We ran r2SCAN+rVV10 on Ge2SeS in Pmc21 and found that its calculated min. direct gap is 1.24 eV. As measured, Ge2SeS (alloy, Pnma) has a smallest direct gap of 1.38 eV (polarised absorption and photoreflectance).
When LaCuOS in P4/nmm (on the r2SCAN structure) is calculated with HSE06 with spin-orbit coupling, the calculated min. direct gap is 2.89 eV. As measured, it has a band gap of 3.1 eV (ZrCuSiAs type).
When tetragonal CdMgS$_{2}$ in P-4m2, no. 115 is calculated with GW (G0W0 from r2SCAN), the calculated min. direct gap is 3.52 eV, the Z$_{VBM}$ is 0.78, the quasiparticle weight at the conduction band minimum is 0.82, the calculated band gap in the presence of spin-orbit coupling is 3.50 eV and the calculated direct band gap with SOC is 3.50 eV.
When monoclinic CdNpO$_{6}$V in C2/c, no. 15 is calculated with hybrid DFT (HSE06), the calculated min. direct gap is 2.95 eV.